| compound | symmetry | case | method | remark | result | observed |
|---|---|---|---|---|---|---|
| RaEu2NiO5 | Immm | - | r²SCAN+U | - | maximum sphere-projected spin moment 5.98 Bohr magnetons | - |
| Rb3NpF8 | I4/mmm | - | r²SCAN+U | - | μ_0M 0.10 T | - |
| rhombohedral Yb6IrO12 | R-3 | - | r²SCAN | - | mean net atomic charge of Yb from Bader analysis 2.15 e; mean net atomic charge of Ir from Bader analysis 2.27 e; mean net atomic charge of O from Bader analysis -1.27 e | - |
| rhombohedral KAsF6 | R-3m | - | r²SCAN + SOC | - | valence-band spin splitting Δ_v 0.00 meV; valence-band spin-splitting strength α_v 0.00 eV Å; spin splitting Δ_CB 0.00 meV; conduction-band spin-splitting coefficient α 0.00 eV Å | - |
| interface between Sr and ZnS(110) | - | - | r²SCAN with HSE06 band edges | this method failed a lab check: a barrier's change between two contacts on one III–V crystal; this method failed a lab check: a barrier's change between two nitrides or other such compounds on Si or Ge | n-type Schottky barrier height 0.694 eV; p-type Schottky barrier height 2.66 eV | - |
| orthorhombic Na2CaZnBi2 | Pmc21 | - | r²SCAN+rVV10 | - | interband ε_2 at 3 eV 18; interband ε_2 at 5 eV 5.6 | - |
| Bi4SiSe7 | P-3m1 | interstitial Zn | the study of a defect (r²SCAN+rVV10, against HSE06's band edges) | - | defect formation energy (DFE) with E_F at the center of the band gap, under defect-favoring growth conditions -0.15 eV; midgap interstitial formation energy E_form relative to the elemental phase -1.08 eV | - |
| Heusler LiAg2Sn | - | - | r²SCAN | - | spin polarization of the current (negative for minority spin) 0.00 %; smallest principal plasma frequency 7.19 eV; plasma frequency maximized over polarization directions 7.19 eV; product of bulk resistivity and electron mean free path 12.1 10⁻¹⁶ Ω m²; best-axis resistivity scaling figure of merit ρ_0 × λ 12.1 10⁻¹⁶ Ω m²; ρλ figure of merit along the least favorable axis 12.1 10⁻¹⁶ Ω m² | - |
| triclinic Ag2Mo2O7 | P-1 | substitutional tantalum impurity at the molybdenum site, site 2i at 0.24 0.73 0.04, in equilibrium with the phases into which the crystal would decompose | r²SCAN with HSE06 band edges | - | formation energy at the VBM for charge state +1 1.88 eV; formation energy at the VBM for charge state 0 1.42 eV; formation energy at the VBM for charge state -1 2.40 eV | - |
| monoclinic AgAlGe2O6 | C2/c | holes | r²SCAN + SOC | - | Seebeck coefficient (1e+18 cm⁻³ doping, 600 K) 736 μV/K; Seebeck coefficient (1e+19 cm⁻³ doping, 600 K) 537 μV/K; Seebeck coefficient (1e+20 cm⁻³ doping, 600 K) 339 μV/K; Seebeck coefficient (1e+21 cm⁻³ doping, 600 K) 144 μV/K | - |
| monoclinic Ba6Bi2AsSe | P21/c | - | r²SCAN+rVV10 | - | net μ_spin (SOC) 0.96 μB per formula unit | - |
| Pd(001) bonded to Sc2Si2O7(110) | - | - | r²SCAN+rVV10 with HSE06 band edges | - | n-type Schottky barrier height 2.50 eV | - |
| (102)-oriented orthorhombic Dy2Tl surface | Pmmn | - | r²SCAN | - | surface energy γ 1.07 J m-2 | - |
| monoclinic Eu3Ga4Ge6 | C2/m | - | r²SCAN | - | free-carrier plasma energy without interband screening 1.44 eV; lowest of the three principal unscreened plasma energies 0.73 eV; ħω of the lowest plasmon 14.17 eV; percentage of solar radiation absorbed by an opaque slab 50 %; luminous transmittance of a 10 nm thick film 18 %; energy width ΔE of the hyperbolic window 0.00 eV | - |
| BaAu2GaSi | P4/nmm | - | r²SCAN | - | Re(ε) at 633 nm -5.3; imaginary part of the dielectric function at 633 nm 19 | - |
| (100)-oriented monoclinic MgPb4Se5 surface | C2/m | 12.2 Å film | HSE06 | - | VBM depth below vacuum 4.69 eV | - |
| rhombohedral Ca4N2ClF | R-3m | - | r²SCAN | - | bulk elastic modulus 69 GPa | - |
| rhombohedral GdTlPo2 | R-3m | - | r²SCAN+rVV10 | - | ab-plane hole mass 0.29 m0; hole effective mass along the c axis 0.16 m0 | - |
| tetragonal FeCo2GaN | P4/mmm | - | r²SCAN | - | optical reflectivity R at 450 nm 42 %; optical reflectivity R at 550 nm 50 %; optical reflectivity R at 633 nm 48 %; optical reflectivity R at 650 nm 49 % | - |
| RbLi2PuI6 | R3 | - | r²SCAN+rVV10 | - | absolute local spin moment on Pu including SOC 4.76 Bohr magnetons; net μ_spin (SOC) 4.87 μB per formula unit | - |
| cubic MgIrZn2 | Fm-3m | - | r²SCAN | - | mean net atomic charge of Mg from Bader analysis 1.63 e; mean net atomic charge of Ir from Bader analysis -1.65 e; mean net atomic charge of Zn from Bader analysis 0.01 e | - |
| monoclinic KNa(SH)2 | C2/m | - | r²SCAN+rVV10 | - | electric field gradient (EFG) V_zz at sulfur nuclei 17.9 ×10²¹ V/m²; sulfur electric field gradient (EFG) asymmetry parameter 0.00; S quadrupolar coupling constant C_Q (absolute value) 30.0 MHz; highest ν_NQR(S) 15.0 MHz | - |
| monoclinic LiPr2IrO6 | P21/c | - | r²SCAN | - | stiffness matrix element C44 82.4 GPa; stiffness matrix element C55 59.0 GPa; stiffness matrix element C66 64.5 GPa; stiffness matrix element C15 13.3 GPa; stiffness matrix element C25 -5.9 GPa; stiffness matrix element C35 -4.6 GPa | - |
| orthorhombic BaHgS2 | Pmc21 | - | rev-vdW-DF2 | - | unit-cell edge length a 4.222 Å; b-axis lattice constant 14.387 Å; c 7.337 Å | a = 4.217, b = 14.409, c = 7.335 Å (296 K, diffraction, on the paper's own axes) |